Reported measurements

LiFe5O8 (α, inverse spinel, P4332, Z = 4, heated in 1 atm O2 at 850 C, trace α-Fe2O3 present) | experimental | cell volume V 581.3 Å³, or 10.38 Å³ per atom
MnS (zinc blende, F-43m, 8 atoms per cell, diffraction reference card) | experimental | cell volume V 177 Å³, or 22.13 Å³ per atom
Zn2Mo3O8 (P63mc, 26 atoms per cell, 18 K, diffraction) | experimental | cell volume V 286.1 Å³, or 11.00 Å³ per atom
C20H14Cl6Hg3N4 (P-1, Z = 1, 293 K, diffraction) | experimental | cell volume V 650.4 Å³, or 13.84 Å³ per atom